Computed values

With r2SCAN, we obtain for hexagonal yttrium zinc aluminum germanide (Y3ZnAl3Ge2) (P-62m, no. 189) (remark: metallic, and in good metals electrons carry most of the heat) a Pugh's ductility index (B/G) of 1.65, a longitudinal sound velocity of 5.49 km s⁻¹, a transverse acoustic velocity of 3.18 km s⁻¹, a Debye velocity of 3.53 km s⁻¹, a Debye characteristic temperature of 387 K and a κph,min of 0.89 W/(m K).
With r²SCAN+rVV10, we obtain for Sc5Te8 (C2/m) a stiffness matrix element C44 of 20.0 GPa, a stiffness matrix element C55 of 23.3 GPa, a stiffness matrix element C66 of 22.7 GPa, a stiffness matrix element C15 of 0.5 GPa, a stiffness matrix element C25 of -5.6 GPa and a stiffness matrix element C35 of 3.4 GPa.
Calculations on tetragonal PH4At (P4/nmm, no. 129) with r²SCAN shifted to the HSE06 gap+SOC yield a zero-frequency electronic refractive index of 2.22, a high-frequency dielectric constant of 4.91, a n(589 nm) of 2.36, an optical birefringence (λ → ∞) of 0.043, a double refraction for 589 nm light of 0.052 and a Vd of 11.
With r²SCAN+rVV10, we obtain for monoclinic KSbP2Se6 (P2_1, no. 4) a bulk modulus of 19 GPa.
With HSE06, we obtain for tetragonal cobalt manganese chromium oxide (CoMnCrO4) (P4_122, no. 91) a maximum magnitude of the atomic-sphere moment μ(Mn) of 3.35 μB, a maximum magnitude of the atomic-sphere moment μ(Co) of 2.49 μB and a maximum magnitude of the atomic-sphere moment μ(Cr) of 2.44 μB.
With r2SCAN, we obtain for YVRh2Sb2 (Pmn21) a per-atom electron population of the occupied Sb(5s) states of 1.5, an occupied Sb 5s band centre relative to the VBM of -9.88 eV, a per-atom electron population of the occupied Sb(5p) states of 3.6 and an occupied Sb 5p band centre relative to the VBM of -3.21 eV.
Calculations on orthorhombic Sr2Ni2In intermetallic (Cmmm, no. 65) with r2SCAN yield a ⟨V_Bader⟩(Sr) of 20.0 Å³, a ⟨V_Bader⟩(Ni) of 22.0 Å³ and a ⟨V_Bader⟩(In) of 37.8 Å³.
Calculations on orthorhombic FeOCl (Pmmn, no. 59) with r²SCAN+U+rVV10 yield a shear modulus of 28.5 GPa, a Young's modulus E of 70.2 GPa, a Poisson's ratio ν of 0.23, a mass per unit volume of 3.62 g/cc, a bulk modulus B of 30.5 GPa and a universal elastic anisotropy (AU) of 3.8. Measurements on it find a density of 3.606 g/cm³ (single crystal, X-ray density) and a bulk modulus of 45 GPa (FeOCl type, 6 K, XRD equation of state).
With r2SCAN, we obtain for tetragonal ScTaSn intermetallic (P4/nmm, no. 129) a site-projected magnetic moment of Sc of 0.19 μB and a site-projected magnetic moment of Ta of 0.06 μB.
Calculations on hexagonal lanthanum palladium arsenide (LaPdAs) (P6_3/mmc, no. 194) with r2SCAN yield a La 5d partial density of states at the Fermi level per eV per La atom of 0.22, a La 4f partial density of states at the Fermi level per eV per La atom of 0.016, a Pd 4d partial density of states at the Fermi level per eV per Pd atom of 0.021, an As 4s partial density of states at the Fermi level per eV per As atom of 0.001 and an As 4p partial density of states at the Fermi level per eV per As atom of 0.038.
With r²SCAN shifted to the HSE06 gap, we obtain for tetragonal Eu2TeF2 (I4/mmm, no. 139) a calculated excess of the optical onset over the energy gap of 0.17 eV, a lowest photon energy with direct absorption coefficient α_dir ≥ 10 μm⁻¹ of 2.71 eV, an optical absorption coefficient for vertical transitions at a wavelength of 589 nm of 0.00 per μm and an ideal PCE at 0.5 μm absorber thickness (direct transitions only) of 13.3 %.
Calculations on CsGeSbCl6 (P312) with PET-OMAD-S (machine-learned potential) yield an elastic stiffness constant C44 of 5.58 GPa, a ν_VRH of 0.360, a polycrystalline longitudinal elastic wave velocity vl of 2.523 km s⁻¹, a transverse acoustic velocity vT in polycrystalline form of 1.181 km s⁻¹ and a Debye characteristic temperature from elastic data of 121.2 K.
Calculations on monoclinic Sr2Ca3Sn4 intermetallic (P2_1/c, no. 14) with r2SCAN yield a heat of formation of -0.77 eV atom⁻¹.
With r²SCAN+rVV10, we obtain for hexagonal Ge2Sb2Te5 (P-3m1) (remark: has imaginary modes) a most negative phonon frequency of -55 cm-1 and a high-frequency edge of the phonon DOS of 173 cm-1.
Calculations on Ge replacing In neighboring W replacing In in bixbyite In2O3 (Ia-3, no. 206) with PBE0 yield a (4+/2+) level relative to the valence band maximum of 2.86 eV.
With HSE06+SOC, we obtain for holes in wurtzite CdO (P6_3mc, no. 186) a Seebeck coefficient at 600 K and a carrier concentration of 1e+18 cm⁻³ of 710 μV/K, a Seebeck coefficient at 600 K and a carrier concentration of 1e+19 cm⁻³ of 512 μV/K, a Seebeck coefficient at 600 K and a carrier concentration of 1e+20 cm⁻³ of 317 μV/K and a Seebeck coefficient at 600 K and a carrier concentration of 1e+21 cm⁻³ of 144 μV/K.